DFT results

crystal & space group & case & functional & result & measured \\
\hline
Pm-3m SrMg(110) on R-3 MnTiO3(10-14) & - & - & r2SCAN+rVV10 & shortest interatomic distance across the interface 2.00 Å; interface dipole (ID) -0.87 eV & - \\
wurtzite ZnTe & P63mc & +1% uniaxial strain along [11-20] & AM05 & electron band mass 0.09 m_0 & unstrained ZnTe (F-43m): electron mass = 0.13 m_e \\
Rh2PdSn4 & R-3m & - & r²SCAN & N(EF) including spin-orbit coupling 0.38 per eV per atom & - \\
NaTlPuBr6 & P-31c & - & r2SCAN+U & magnetic moment per atom 0.44 μB/atom & - \\